ZrCoNi2 (#123) by DFT (r2SCAN) -> Co quadrupolar coupling constant CQ (absolute value) 9.89 MHz, frequency of the uppermost Co NQR line 2.12 MHz, electric field gradient (EFG) Vzz at nickel nuclei -1.67 ×10²¹ V/m², ηQ(Ni) 0.68, Ni quadrupolar coupling constant CQ (absolute value) 6.54 MHz, frequency of the uppermost Ni NQR line 3.51 MHz
Ni2AgCu3Al2 (R3m) by DFT (PBEsol) -> V/N 12.4 Å3/atom
Na2BaU2O7 (#139) by r²SCAN+U -> electron effective mass 5.00 m_e
In4Pb (#164) by MACE-MPA-0 (machine-learned potential) -> V/N 28.5 Å3/atom
HfRhPdPt (#47) by DFT (r2SCAN) (remark: metallic, and in good metals electrons carry most of the heat) -> κel at 300 K from the Wiedemann–Franz relation 36 W/(m·K), bulk-to-shear modulus ratio 2.21, longitudinal elastic wave velocity (vl) 4.86 km s⁻¹, transverse elastic wave velocity vt 2.58 km s⁻¹, average sound speed v_avg 2.88 km s⁻¹, Debye characteristic temperature 344 K, minimal lattice thermal conductivity (k_min) 0.89 W/(m·K)
Au4Al3 (#139) by PBEsol + SOC -> plasma energy ħω_p 4.5 eV, root-mean-square Fermi velocity 0.95 ×10⁶ m/s, ω_log 7.0 meV, λ-weighted rms phonon frequency √⟨ω²⟩ 14 meV, λ⟨ω²⟩ 65 meV², λ-weighted median phonon energy 5.5 meV
NbO (Pm-3m), dilute Sn solute by DFT (r2SCAN) (remark: it replaces Nb) -> E_sol at the solubility limit 2.77 eV, volume change of the host lattice 6.6 Å³ per solute atom
Sr2Cu3O5 (#71), +2.25% shear strain between [010] and [001] by PET-OMat-S (machine-learned potential) -> E(ε) − E(0) 1.564 meV atom⁻¹, tangential stress 1.723 GPa
Cs2NaScCl6 double perovskite (Fm-3m), -2% biaxial strain in the (001) plane by DD-r²SCANH -> calculated band gap 7.60 eV
MgV2Ru3 (#123) by DFT (r2SCAN) -> average QTAIM charge of Mg 1.57 e, average QTAIM charge of V 1.17 e, average QTAIM charge of Ru -1.30 e
K3La(AsO4)2 (P21), (001) surface, ending in O (out of KAsO) over KAs (out of KAsO) and O, from the bulk band edges by hybrid DFT (HSE06) -> VBM depth below vacuum 8.16 eV
Mg2In3TiS8 (#166) by DFT (r2SCAN) -> ∂Eg/∂p -2.3 meV/GPa, calculated band gap volume deformation potential 0.17 eV, calculated change in the smallest direct energy gap per unit volumetric strain -0.02 eV, d ln μ/d ln V of the magnetic moment μ 0.22, bulk modulus B 74.8 GPa
BaLu2O4 (#227) by hybrid DFT (HSE06) -> calculated minimum direct band gap 4.93 eV, calculated Eg^SOC 4.36 eV
Na2RhNpSe4 (#10) by hybrid DFT (HSE06) -> calculated band gap 0.72 eV
Sr4Ag3Ga (#25) by DFT (r2SCAN) -> width of the hyperbolic frequency range 0.00 eV, mean ε2 over 800–2500 nm (interband only, no Drude term) 32
CaIrNiSi2 (#119) by PBEsol+DMFT -> maximum long-time d-shell magnetic moment in the paramagnetic phase 0.100 Bohr magnetons, largest instantaneous d-shell magnetic moment 0.979 Bohr magnetons, mass enhancement m*/m 1.118
Li3Ti3Ir3SnSi2 (#44) by DFT (r2SCAN) -> direction-averaged optical dielectric constant 17.09, isotropically averaged refractive index n(λ → ∞) 4.135
Rh4Zn3Sn (#166) by DFT (r2SCAN) -> ρ 10.68 g cm⁻³, decomposition energy (negative if stable) -1 meV atom⁻¹, cohesive energy 4.20 eV/atom, total DOS at the Fermi energy 0.30 per eV per atom
Al2GeTe (I-42d), electrons by HSE06 + SOC -> (S²σ/τ)_max at T = 300 K 9.4 ×10¹⁰ W/(m K² s), (S²σ/τ)_max at T = 600 K 26 ×10¹⁰ W/(m K² s), (S²σ/τ)_max at T = 900 K 60 ×10¹⁰ W/(m K² s)
Ca5P8 (#12) by DFT (r2SCAN) -> bulk modulus 56 GPa
AgBi2RuO6 (R3), at 300 K by DFT (r2SCAN) -> phonon thermal conductivity in the a direction inside one 100 nm grain 1.1 W/(m·K), intragrain lattice thermal conductivity along b for a grain size of 100 nm 1.1 W/(m·K), lattice thermal conductivity along the c axis within a single 100 nm grain 1.0 W/(m·K)
RuSi(110) grown on trigonal Si3N4(10-10) by r²SCAN+rVV10 with HSE06 band edges -> valence band offset (film relative to the substrate) 2.16 eV, conduction band offset (film relative to the substrate) -3.28 eV
SrY2S4 (#62), positive charge carriers (holes) by HSE06 + SOC -> Seebeck coefficient S at T = 300 K and doping concentration 1e+18 cm⁻³ 509 μV/K, Seebeck coefficient S at T = 300 K and doping concentration 1e+19 cm⁻³ 313 μV/K, Seebeck coefficient S at T = 300 K and doping concentration 1e+20 cm⁻³ 133 μV/K, Seebeck coefficient S at T = 300 K and doping concentration 1e+21 cm⁻³ 45 μV/K
Pb2CdSn3Se6 (#12), on the lattice of Pb2CdSn3S6 by DFT (PBEsol) -> lowest Γ-point phonon frequency excluding acoustic modes (imaginary reported as negative) 33.15 cm-1
SrCaI4 (P2/m), +2% biaxial strain in the (100) plane, other dimensions held by HSE06+D3 -> calculated Eg^dir 4.746 eV, E(ε) − E(0) 3.319 meV atom⁻¹, direction-averaged in-plane stress σip (positive for tension) 0.596 GPa
C10H6O6 (#15) by vdW-DF -> calculated band gap 2.58 eV
Y2CuSi3 (P6/mmm) by DFT (r2SCAN) -> enthalpy of formation -0.79 eV/atom
Rb3Sr(PO4)2 (#12) by r²SCAN shifted to the HSE06 gap -> calculated E_onset − Eg 0.01 eV, direct absorption onset at α = 10 μm⁻¹ 1.21 eV, absorption coefficient at 589 nm from direct transitions 0.00 per μm, η_max of an ideal 0.5 μm thick solar cell (direct transitions only) 20.8 %
Pr2H2Br3Cl (#156) by r²SCAN+rVV10 (remark: 4f levels left out) -> energy above hull (E_hull) 1 meV atom⁻¹, ρ 4.87 g cm⁻³
SrPb3 (#221) by DFT-LDA -> V/N 29.2 Å3/atom; vs expt.: SrPb3 (P4/mmm): volume = 30.84 Å³/atom (diffraction)
perovskite potassium vanadium trifluoride, start: r²SCAN by G0W0 from r²SCAN -> G0W0 quasiparticle band gap (r2SCAN starting point) 4.86 eV, smallest same-spin direct gap from G0W0 on top of r²SCAN 5.00 eV, exchange splitting of the conduction band minimum from G0W0 on top of r2SCAN 0.00 eV, quasiparticle spin splitting of the VB edge in r²SCAN-based G_0W_0 0.00 eV
(NH4)2Cu3(PO3F)4 (#14) by r²SCAN+U+rVV10 -> electric field gradient (EFG) Vzz at nitrogen nuclei -0.76 ×10²¹ V/m², ηQ(N) 0.72, N quadrupolar coupling constant CQ (absolute value) 0.378 MHz, frequency of the uppermost N NQR line 0.352 MHz